compound & space group & case & functional & theoretical band gap [eV] & experiment \\
\hline
O$_{4}$SnTi & Pmn2$_{1}$ & - & GGA-PBEsol & 1.83 & - \\
boron thiophosphate & I$\bar{4}$ & - & HSE06@PBE & 3.27 & BPS4 (alloy, Ibam): band gap 3.3 eV (UV-vis-NIR spectroscopy) \\
La4BiO4Br & Cmmm & - & r²SCAN & 2.00 & - \\
aluminum nitride & F$\bar{4}$3m & - & GGA-PBEsol & 3.18 & band gap 5.34 eV (zinc blende, indirect) \\
Cl$_{2}$FGeRb & P2$_{1}$/m & - & r²SCAN+rVV10 & 4.57 & - \\
double perovskite La$_{2}$LiNbO$_{6}$ & - & - & HSE & 5.09 & - \\
Al$_{4}$PSb$_{3}$ & P$\bar{4}$3m & - & GGA-PBE & 0.85 & - \\
cadmium telluride & - & under 2 GPa pressure & GW (G0W0 from PBEsol) & 1.55 & CdTe (cubic, F-43m) at ambient pressure: band gap 1.45 eV \\
tetragonal Na$_{2}$S$_{4}$SnZn & - & - & HSE & 3.20 & band gap 3.1 eV (tetragonal) \\
CuZn2GaSe4 & Pmn21 & - & HSE & 1.88 & - \\
C$_{2}$TaVW & R3m & lattice fixed to that of HfVWC$_{2}$ & GGA-PBE & 0.00 & - \\
Ba$_{4}$O$_{12}$Sn$_{2}$WZn & P4/mmm & - & HSE & 2.80 & - \\
SiSn & Pmma & (100)-oriented surface, 8.3 Å film with H-terminated surfaces & HSE & 1.72 & - \\
BGaP$_{2}$ & P3m1 & biaxially strained by +3.6% in the (0001) plane, cell otherwise fixed & SCAN & 0.90 & - \\
cristobalite-type boron phosphate & - & biaxially strained by +0.5% in the (001) plane & LDA & 7.72 & - \\
BaPdTe$_{2}$ & Cmcm & - & HSE & 0.18 & - \\